Calculated properties

* spinel MnV2O4: revPBE local spin moment on Mn 3.77 μB, local spin moment on V 1.42 μB; vs lab value: ordered moment 4.2 μB (for Mn, roughly, at 5 K, by neutron diffraction, on a powder), ordered moment 1.3 μB (for V, roughly, at 5 K, by neutron diffraction, on a powder)